Experimental results

When LaNiO3 (R-3c, hexagonal axes, Z = 6, diffraction) is measured, the unit cell volume is 337.6 Å³.
When C3H2 (P21/c, 60 atoms per cell, 295 K, diffraction) is measured, the unit cell volume is 615.7 Å³.
Researchers measured CeCrB4 (Pbam, 24 atoms per cell) and found that its unit cell volume is 240.6 Å³.
Researchers measured CoC8O2N4H6 (I-42d, Z = 4, 293 K, diffraction) and found that its unit cell volume is 938 Å³.
When MgAgAs (C1 type (fluorite-like), F-43m, 12 atoms per cell) is measured, the unit cell volume is 243 Å³.
When Rb3As11 (Pbcn, 56 atoms per cell, diffraction) is measured, the unit cell volume is 1820 Å³.
Researchers measured K2AgBi (C2221, 16 atoms per cell, diffraction) and found that its unit cell volume is 560.2 Å³.
Researchers measured Zr5Si3 (P63/mcm, 16 atoms per cell) and found that its unit cell volume is 299.2 Å³.
When Fe4P2O9 (P21/c, 60 atoms per cell, diffraction) is measured, the unit cell volume is 673.7 Å³.
When PuCoGa5 (HoCoGa5 type, P4/mmm, Z = 1) is measured, the unit cell volume is 121.8 Å³.
When Os (hexagonal, P63/mmc, 2 atoms per cell, 298 K) is measured, the unit cell volume is 27.99 Å³.
When Cr2N (hexagonal, P-31m, 9 atoms per cell) is measured, the unit cell volume is 87.08 Å³.
Researchers measured YSF (P63/mmc, Z = 4, diffraction) and found that its unit cell volume is 238.5 Å³.
When TiN (cubic, Fm-3m, Z = 4, 298 K) is measured, the unit cell volume is 76.55 Å³.
When ZrSi2 (Cmcm, 12 atoms per cell, powder, Debye-Scherrer X-ray diffraction) is measured, the unit cell volume is 199.8 Å³.
When Ti (hcp, P63/mmc, 2 atoms per cell, 298 K) is measured, the unit cell volume is 35.35 Å³.